With DFT (r2SCAN), we obtain for sodium triniobate (Pmmn, orthorhombic) a volume of 14.2 Å³ per atom. Measurements on it find a volume of 14.05 Å³/atom (diffraction). With DFT (r2SCAN), we obtain for Pd8InGe2 (Immm, orthorhombic) a volume of 15.6 Å³ per atom. Calculations on Mg2Pd5Cd (Pbam) with DFT (r2SCAN) yield a volume of 15.8 Å³ per atom. Calculations on Sn2PbSi (P3m1) with PET-MAD-S 1.6 (machine-learned potential) yield a volume of 32.8 Å³ per atom. Calculations on GaB2P3 (P3m1, trigonal) with DFT (r2SCAN) yield a volume of 14.3 Å³ per atom. Calculations on Ir7Sn (Fm-3m, cubic) with DFT (r2SCAN) yield a volume of 14.8 Å³ per atom. With DFT (r2SCAN), we obtain for Co2NiIrAl4 (R-3m) a volume of 12.2 Å³ per atom. With DFT (r2SCAN), we obtain for NiZn2 (Cmcm) a volume of 12.2 Å³ per atom. Calculations on Mg2MoSe3 (P1, triclinic) with r2SCAN+rVV10 yield a volume of 20.3 Å³ per atom. Calculations on Ba2SrSO6 (Fm-3m) (at 3 GPa) with DFT (LDA) yield a volume of 12.9 Å³ per atom. Calculations on CoCu2Al2 (I4mm, tetragonal) with DFT (r2SCAN) yield a volume of 12.2 Å³ per atom. Calculations on tungsten monohydride (P63/mmc, hexagonal) with DFT (r2SCAN) yield a volume of 8.8 Å³ per atom. Calculations on SmRh2 (Fd-3m) with DFT (r2SCAN) yield a volume of 18.0 Å³ per atom. In the lab, it shows a volume of 17.61 Å³/atom (diffraction). Calculations on LaTiNO2 (I212121, orthorhombic) with TM yield a volume of 12.3 Å³ per atom. Calculations on TiRh6Al5 (Cmmm, orthorhombic) with optPBE-vdW yield a volume of 13.9 Å³ per atom. Calculations on RbNa2SbO4 (I-42m, tetragonal) (biaxially strained by +3% in the (001) plane) with DFT (r2SCAN) yield a volume of 17.5 Å³ per atom. With DFT (r2SCAN), we obtain for CuGeAsSe (R3m, rhombohedral) a volume of 21.7 Å³ per atom. Calculations on CuAuS4Cl2 (C2) with HSE06+D3 yield a volume of 24.0 Å³ per atom. Calculations on a randomly mixed alloy of Ag0.625Cu0.375InSe2 (I-42d, tetragonal) with r2SCAN+rVV10 yield a volume of 26.2 Å³ per atom. Calculations on Y2Cu6B (Fm-3m) with SevenNet-l3i5 (machine-learned potential) yield a volume of 15.0 Å³ per atom. Calculations on Ba2PdAgSb2 (P-6m2, hexagonal) with r2SCAN+rVV10 yield a volume of 30.5 Å³ per atom. Calculations on ordered Sc0.5In0.5N (P3m1, trigonal) with hybrid DFT (HSE06) yield a volume of 14.8 Å³ per atom. With DFT (r2SCAN), we obtain for RaLaF5 (C2/c, monoclinic) a volume of 17.3 Å³ per atom. With PET-OMat-S+D3(BJ) (machine-learned potential), we obtain for BiPTe2I2 (Pm, monoclinic) a volume of 33.7 Å³ per atom.